Values from experiment

composition	cell volume V (measured)
InTe (Fm-3m, 8 atoms per cell)	233.1 Å³, or 29.13 Å³ per atom
Li2AuSb (F-43m, 16 atoms per cell, Li2EX series)	267.3 Å³, or 16.71 Å³ per atom
CaAl2 (MgCu2 type, Fd-3m, 24 atoms per cell)	518.7 Å³, or 21.61 Å³ per atom
BaEr2ZnO5 (Pnma, Z = 4, diffraction)	493.3 Å³, or 13.70 Å³ per atom
LaY2Ni9 (R-3m, hexagonal axes, 36 atoms per cell, X-ray diffraction)	537.8 Å³, or 14.94 Å³ per atom
BeZrSi (B8_2, P63/mmc, 6 atoms per cell)	86.76 Å³, or 14.46 Å³ per atom
Mn3B2O6 (Pnnm, 22 atoms per cell, diffraction)	229.7 Å³, or 10.44 Å³ per atom
LaSeF (P63/mmc, Z = 2)	126.1 Å³, or 21.02 Å³ per atom
Cr3Ir (Pm-3n, 8 atoms per cell, diffraction)	102.8 Å³, or 12.85 Å³ per atom
RbNdMo2O8 (Pbcn, 48 atoms per cell, diffraction)	799.7 Å³, or 16.66 Å³ per atom
Ti3Al2NiN (Fd-3m, Z = 16, diffraction)	1469 Å³, or 13.12 Å³ per atom
RbPaF6 (Cmme, Z = 4, diffraction)	567.2 Å³, or 17.73 Å³ per atom
PdMnSb (F-43m, 12 atoms per cell)	248.3 Å³, or 20.69 Å³ per atom
CuTi2 (tetragonal, I4/mmm, Z = 2)	93.6 Å³, or 15.60 Å³ per atom
BaNdFe2O5 (Pmc21, Z = 2, diffraction)	239.1 Å³, or 13.28 Å³ per atom
C6H4N3I (Cmce, 112 atoms per cell, 120 K, diffraction)	1472 Å³, or 13.14 Å³ per atom